We ran r²SCAN with HSE06 band edges on a Pm_{Te} center in Cu₁₀Te₄S₁₃ (space group Cm, #8) (Wyck. 2a, frac. coords. 0.21 0 0.53, most defect-favoring growth limit) and found that its formation energy in the +2 charge state with the Fermi level at the valence band maximum is 1.83 eV, its formation energy in the +1 charge state with the Fermi level at the valence band maximum is 1.52 eV, its formation energy in the 0 charge state with the Fermi level at the valence band maximum is 2.32 eV and its formation energy in the -1 charge state with the Fermi level at the valence band maximum is 2.52 eV.
When CoPdPt₂O₆ (space group Cmmm, #65) is calculated with r²SCAN+U, the magnitude of ms(Co) with SOC is 2.66 Bohr magnetons.
We ran r²SCAN+rVV10 on TlHgSnBr₅ (space group C2/c, #15) and found that its Vzz(Tl) is 12.9 ×10²¹ V/m², its EFG asymmetry parameter η at the Tl site is 0.05, its Vzz(Sn) is -7.33 ×10²¹ V/m² and its EFG asymmetry parameter η at the Sn site is 0.07.
When Ga₇PBi₆ (space group I4̄m2, #119) is calculated with HISS, the DOS near EF (about ±0.4 eV) is 0.039 states/eV per atom.
When TaRu on top of Si(110) is calculated with r²SCAN with HSE06 band edges (remark: this method failed its lab check), the n-SBH is 0.53 eV and the p-SBH is 0.59 eV.
When BiGeF₇ (space group P2₁, #4) is calculated with DFT-r2SCAN, the Eg (r2SCAN, no SOC) is 5.35 eV.
When CaCuNiO4 (space group Pnma) is calculated with DFT-r2SCAN, the elastic shear modulus is 71 GPa and the Young's modulus (Y) is 189 GPa.
When Sb₂O₅ (antimony pentoxide) (space group Pbam, #55) is calculated with r²SCAN shifted to the HSE06 gap, the calculated absorption onset energy minus bandgap is 0.81 eV, the threshold energy for direct absorption of 10 per micrometer is 3.99 eV, the α_direct at λ = 589 nm is 2.5 per μm and the limiting efficiency of a 0.5-micrometre-thick solar cell based on the direct absorption spectrum is 11.7 %.
We ran DFT-r2SCAN on CuAl2Cr3S8 (space group R3m) and found that its θCW is 53 K.
We ran r²SCAN+rVV10 on non-crystalline Ge₃₁Sb₁₄Se₅₅ (remark: a learned potential made the glass; its conductivities tend to be high) and found that its minimum thermal conductivity at 300 K (Cahill-Pohl model) is 0.32 W/(m K), its high-temperature limit of the Cahill-Pohl minimum thermal conductivity is 0.32 W/(m K), its longitudinal elastic wave speed is 2.58 km s⁻¹ and its transverse sound speed cT is 1.42 km s⁻¹.
When Zr₂Ni₂AlSb (space group I4̄2d, #122) is calculated with DFT-r2SCAN (remark: signs depend on the cell's orientation), the piezoelectric tensor component e14 is -0.22 C/m² and the piezoelectric tensor component e36 is -0.20 C/m².
We ran DFT-r2SCAN on SrY₂Ir₉ (space group R3̄m, #166) and found that its Vzz(Sr) is 7.27 ×10²¹ V/m², its EFG asymmetry parameter η at the Sr site is 0.00, its abs(CQ) for Sr is 53.6 MHz, its highest ν_NQR(Sr) is 8.93 MHz, its Vzz(Y) is 3.25 ×10²¹ V/m² and its EFG asymmetry parameter η at the Y site is 0.00.
We ran DFT-r2SCAN on BaGe3 (space group P63/mmc) and found that its ρ × λ (worst axis) is 48.3 ×10⁻¹⁶ Ω m².
We ran DFT-r2SCAN on Y2MgZrO6 (space group P21/c) and found that its Vzz(Zr) is -3.52 ×10²¹ V/m², its EFG asymmetry parameter η at the Zr site is 0.87, its abs(CQ) for Zr is 15.0 MHz and its highest ν_NQR(Zr) is 4.05 MHz.
We ran r²SCAN + SOC on SrCuF6 (space group P-1) and found that its orbital moment of Cu with magnetisation in the [1 0.61 0.82] direction is 0.010 Bohr magnetons and its orbital moment of Cu with magnetisation in the [1 −0.05 −0.90] direction is 0.037 Bohr magnetons.
When n-type conduction in SrO₂ (strontium peroxide) (space group I4/mmm, #139) is calculated with r²SCAN + SOC, the maximum power factor divided by relaxation time at 300 K is 29 ×10¹⁰ W/(m K² s), the maximum power factor divided by relaxation time at 600 K is 88 ×10¹⁰ W/(m K² s) and the maximum power factor divided by relaxation time at 900 K is 150 ×10¹⁰ W/(m K² s).
We ran PBEsol + SOC on BiIn₃Te₂ (space group I4/mmm, #139) and found that its total e–ph coupling constant is 0.60, its share of the total EPC constant due to the three lowest-frequency phonon branches is 27 %, its superconducting transition temperature is 1.2 K, its anisotropic Tc is 1.3 K, its Tc^McMillan is 1.4 K and its superconducting transition temperature from the Allen–Dynes formula is 1.5 K.
When Y₃GaO₆ (space group Cmc2₁, #36) (+2.4% strain applied along the [100] axis) is calculated with DD-r²SCANH, the calculated electronic band gap is 6.29 eV. In the lab, unstrained Y3GaO6 (Cmc21) shows a band gap of 5.49 eV (powder, UV-visible absorption).
When LaCu₂As₂O₄Se₂ (space group C2/m, #12) is calculated with DFT-r2SCAN, the width of the hyperbolic region is 0.55 eV and the ⟨ε2^inter⟩ (800–2500 nm) is 0.56.
We ran r²SCAN+rVV10 on R-3c AlF3(11-20) on F-43m VFeSb(110) and found that its work of separation is 0.76 J/m2, its shortest nearest-neighbor distance across the interface is 1.95 angstrom and its potential step due to the interface dipole is 2.25 eV.
We ran DFT-r2SCAN on La₂MgNi₄Sn₃ (space group P4̄m2, #115) and found that its Vzz(La) is 3.84 ×10²¹ V/m², its EFG asymmetry parameter η at the La site is 0.92, its abs(CQ) for La is 19.1 MHz, its highest ν_NQR(La) is 3.73 MHz, its Vzz(Mg) is 1.14 ×10²¹ V/m² and its EFG asymmetry parameter η at the Mg site is 0.00.
We ran r²SCAN+U on NiTe₆O₁₃ (space group R3̄, #148) and found that its avg. spin mag. moment per Ni (own + induced) is 2 Bohr magnetons.
When Fe₄Rh (space group I4/mmm, #139) is calculated with DFT-r2SCAN, the ρ × λ (worst axis) is 14.1 ×10⁻¹⁶ Ω m² and the degree of spin polarization of the current is 57 %.
We ran r²SCAN+rVV10 with HSE06 band edges on a Hᵢ center in AgAlSiSe₄ (space group I4̄, #82) (optimal growth conditions for forming the defect) and found that its formation energy ΔEf with the Fermi level at the center of the bandgap is 1.94 eV.
When Sc₁₀Bi₃Sb₃ (space group P6̄2m, #189) is calculated with DFT-r2SCAN, the total magnetic moment per atom is 0.18 μB per atom.
We ran r²SCAN shifted to the HSE06 gap on Rb₂N₂F (space group C2/m, #12) and found that its calculated absorption onset energy minus bandgap is 0.32 eV, its threshold energy for direct absorption of 10 per micrometer is 1.64 eV, its α_direct at λ = 589 nm is 48 per μm and its limiting efficiency of a 0.5-micrometre-thick solar cell based on the direct absorption spectrum is 22.4 %.
When Ti4C2SbTe (space group P-6m2) (on the lattice of Hf4C2SbTe) is calculated with rVV10, the DOS near EF (about ±0.2 eV) is 0.660 states/eV per atom.
When ScAg₂ (space group I4/mmm, #139) is calculated with LAK, the lattice parameter along the a axis is 3.601 angstrom and the unit-cell edge length c is 9.223 angstrom. In the lab, ScAg2 (I4/mmm) shows a = 3.519, c = 8.992 Å (MoSi2 type).
We ran DFT-r2SCAN on Zr₂SbAs (space group P6₃/mmc, #194) and found that its per-atom electron population of the occupied As(4s) states is 1.5, its occupied As 4s band centre relative to EF is -11.97 eV, its per-atom electron population of the occupied As(4p) states is 3.7 and its occupied As 4p band centre relative to EF is -4.04 eV.
We ran DFT-r2SCAN on SrHg₂In₂ (space group I4/mmm, #139) and found that its total e–ph coupling constant is 0.61, its share of the total EPC constant due to the three lowest-frequency phonon branches is 47 %, its superconducting transition temperature is 0.96 K, its anisotropic Tc is 0.98 K, its Tc^McMillan is 1.1 K and its superconducting transition temperature from the Allen–Dynes formula is 1.2 K.
When NaPd3H2 (space group Cmmm) is calculated with DFT-r2SCAN, the Vzz(Na) is 1.58 ×10²¹ V/m², the EFG asymmetry parameter η at the Na site is 0.08, the abs(CQ) for Na is 3.98 MHz, the highest ν_NQR(Na) is 1.99 MHz, the Vzz(H) is 0.18 ×10²¹ V/m² and the EFG asymmetry parameter η at the H site is 0.11.
We ran PBE0 on Sc on Al's site next to Y on Al's site in wurtzite AlN (space group P63mc) and found that its binding energy Eb (Sc_{Al}[0] + Y_{Al}[+1] → (Sc_{Al}–Y_{Al})[+1], energy released on pairing) is -0.03 eV and its binding energy Eb (Sc_{Al}[0] + Y_{Al}[0] → (Sc_{Al}–Y_{Al})[0], energy released on pairing) is -0.02 eV.